* Ta4SiC2 [No. 63]: Eliashberg theory (on r2SCAN's linear response, with PBEsol's spin-orbit correction) r2SCAN electronic specific heat coefficient γ, including any spin-orbit correction 7.00 mJ/(mol K²), anisotropic Eliashberg Tc (r2SCAN, with any spin-orbit correction) 0.7 K, λe-ph 0.45, isotropic Eliashberg Tc 0.7 K, clean-limit London penetration depth (r2SCAN, with any spin-orbit correction) 87 nm, coherence length ξ of the defect-free superconductor 518 nm
* PbTi2O6 [Pbcn], temperature: 300: Boltzmann equation in the hybrid HSE06 average κL at room temperature (HSE06, BTE) 3.93 W m-1 K-1, HSE06 lattice thermal conductivity along the least conductive direction at room temperature 3.04 W m-1 K-1, HSE06 anisotropy ratio (max/min) of the lattice thermal conductivity at room temperature 1.5, average frequency-normalised phonon broadening at room temperature at the HSE06 level 2.9 %, off-diagonal share of the lattice thermal conductivity at room temperature in an HSE06 BTE calculation 19.71 %
* C15 TaV2: r²SCAN bulk modulus K 208 GPa [experiment: bulk modulus = 194 GPa (resonant ultrasound spectroscopy)]
* Cu2Al6O5(BO3)4 [No. 8]: r2SCAN+U number of electrons in occupied 3d states per Cu atom 9.2, centre of gravity of the occupied Cu 3d states with respect to the top of the valence band -3.04 eV, number of electrons in occupied 3p states per Al atom 0.7, centre of gravity of the occupied Al 3p states with respect to the top of the valence band -4.72 eV, number of electrons in occupied 2p states per B atom 1.1, centre of gravity of the occupied B 2p states with respect to the top of the valence band -4.94 eV
* Ca2GaRhO5 [No. 36], absolute temperature 300 K: r²SCAN lattice thermal conductivity 6.9 W m-1 K-1, isotopically pure lattice thermal conductivity 6.9 W m-1 K-1, lattice thermal conductivity at a grain size of 100 nm 5.3 W m-1 K-1, lattice heat diffusivity 2.5 mm²/s, constant-volume heat capacity 2.76 MJ/(m³ K), heat-capacity-weighted anharmonic phonon linewidth as a percentage of frequency 2.0
* KHg2FeCl8 [No. 2]: r2SCAN+U+rVV10 DOS effective mass md* of the conduction band 14 m_e, conduction band effective density of states Nc at room temperature 1.3e+21 per cm³, energy distance to the next-lowest conduction band with the same spin orientation 0.02 eV, effective mass (holes) 3.3 m_e, hole density-of-states effective mass 5.6 m_e, valence band effective density of states Nv at room temperature 3.3e+20 per cm³
* SrCd [No. 221]: r²SCAN number of electrons in occupied 4d states per Cd atom 10, barycentre of the filled part of the Cd 4d band referenced to the Fermi energy -8.92 eV
* Zr2Se3 [No. 163]: r²SCAN mean atoms-in-molecules (AIM) charge on Zr 1.77 e, mean atoms-in-molecules (AIM) charge on Se -1.18 e
* cubic CaSiO3 perovskite [Pm-3m]: r²SCAN (remark: without LO-TO splitting) highest phonon wavenumber at q = 0 (without LO–TO splitting) 738 1/cm
* Hf2NiPdCu2Ga2 [P-4m2]: r²SCAN Fermi-level density of states g(EF) in the presence of SOC 0.33 per eV per atom
* BaMoO4 [No. 14]: r2SCAN+U formation enthalpy -2.60 eV atom⁻¹ [experiment: BaMoO4 (I41/a): formation enthalpy = -370 kcal/mol (298 K)]
* C14H18Cu2N2O14 [P-1], (1-10) surface, ending in O (out of CO) over H (out of 3 H), half a plane of H, half a plane of O, half a plane of C, half a plane of O, half a plane of H, 2 H (out of 3 H), CO, C (out of CO) and C2H2: r2SCAN+rVV10 atom-projected moment m of the Cu atoms closest to the surface 0.68 Bohr magnetons
* chalcopyrite AgGaSe2, H_i: r2SCAN with HSE06 band edges (+1/-1) thermodynamic transition level above the valence band edge 1.23 eV, (+1/-1) thermodynamic transition level below the conduction band edge 0.17 eV
* Bi2S6O21 [No. 2], Cu_i, under the most favorable growth conditions for the defect: r2SCAN+rVV10 with HSE06 band edges (remark: further charges may be stable) ΔEf(q = +3) with the Fermi energy at the VBM -3.92 eV, ΔEf(q = +2) with the Fermi energy at the VBM -3.84 eV, ΔEf(q = +1) with the Fermi energy at the VBM -1.31 eV, ΔEf(q = 0) with the Fermi energy at the VBM 2.65 eV, ΔEf(q = -1) with the Fermi energy at the VBM 5.68 eV
* SrCaSi3 [No. 63]: r²SCAN width of the hyperbolic region 0.00 eV, absorptive part ε2 of the interband dielectric function averaged from 800 to 2500 nm 25
* Ta3Pt5 [No. 123]: r²SCAN reflectance at 450 nm 49 %, reflectance at 550 nm 48 %, reflectance at 633 nm 45 %, reflectance at 650 nm 44 %
* arsenopyrite-type OsAsS, elements: metals: r²SCAN lowest formation energy of an AB + BA antisite defect pair 5.79 eV
* KVMo2O8 [C2/c]: r2SCAN+U shifted to the HSE06 gap calculated absorption edge offset above Eg 0.07 eV, threshold energy for direct absorption of 10 per micrometer 2.82 eV, 589 nm absorption coefficient due to k-conserving transitions 0.00 per μm, ideal solar conversion efficiency of a 0.5 micron thick PV cell without phonon-assisted absorption 7.1 %
* ekanite (Ca2ThSi8O20), Er_Ca, under the most favorable growth conditions for the defect: r2SCAN with HSE06 band edges ΔEf(q = +1) with the Fermi energy at the VBM -3.95 eV, ΔEf(q = 0) with the Fermi energy at the VBM 2.00 eV, ΔEf(q = -1) with the Fermi energy at the VBM 8.64 eV
* La3Zn8Ga3 [No. 12]: r²SCAN rigidity modulus 39.7 GPa, Young's modulus 101 GPa, Poisson's coefficient ν 0.27, ρ 6.96 g/cm^3, hydrostatic bulk modulus 71.2 GPa, universal elastic anisotropy index 1.3
* AsP3Te6 [No. 8]: rVV10 bulk modulus K 30 GPa
* HfO2(100) [Pca21]/TaON(100) [P21/c] heterointerface: r2SCAN+rVV10 with HSE06 band edges VBO (HfO2 relative to TaON) -1.39 eV, CBO (HfO2 relative to TaON) 1.57 eV
* TlPbO(AsO4) [C2/c]: r²SCAN calculated minimum direct band gap with spin-orbit coupling 2.82 eV
* MgTiIrAl [No. 216], absolute temperature 300 K: r²SCAN wavenumber below which modes carry 50% of the heat in a polycrystal with 100 nm grains 86 1/cm, wavenumber below which modes carry 90% of the heat in a polycrystal with 100 nm grains 245 1/cm